[r2SCAN] CaAl₂S₄ in #97, barium at the calcium position (BaCa), 1 in 4: calculated widest band gap in the vicinity of the Fermi level = 4.049 eV, calculated HOMO-LUMO energy gap ΔE_HL = 4.049 eV; vs observed: undoped CaAl2S4 (Fddd): band gap 4.63 eV (single crystal, 300 K, optical energy gap)
[HSE06] Mg₂SiO₄ in #164, cobalt at the magnesium position (CoMg) (site 2 of 2), 1 in 12: calculated widest band gap in the vicinity of the Fermi level = 4.943 eV, calculated HOMO-LUMO energy gap ΔE_HL = 4.943 eV, cell spin magnetic moment = 3 μ_B, largest local magnetic moment (spin contribution) = 2.678 μ_B; vs observed: undoped Mg2SiO4 (forsterite, Pnma): band gap 8.7 eV (300 K, normal-incidence specular reflectance)